| formula | space group | functional | result | measured |
|---|---|---|---|---|
| tetragonal AgGe4Te5 | I4/mmm, #139 | r²SCAN+rVV10 | ρ 6.73 g/cm³ | - |
| monoclinic C9H10N2OS | P2_1, #4 | r²SCAN+rVV10 | atomic volume 9.8 Å³/atom | volume 10.15 Å³/atom (100 K, diffraction) |